Pd3Pt2Au2 (P-1) | DFT (r2SCAN) | calculated SOC-corrected band gap 0.00 eV
Sn0.25Ge0.75S (Pnma), statistically disordered mixed crystal | hybrid DFT (HSE06) | calculated SOC-corrected band gap 1.65 eV | calculated smallest direct gap 1.79 eV | calculated bandgap bowing coefficient b 0.35 eV; vs expt.: Ge0.75Sn0.25S (Pnma): band gap 1.4 eV (nanostructure, diffuse reflectance), smallest direct gap 1.43 eV (nanostructure, diffuse reflectance)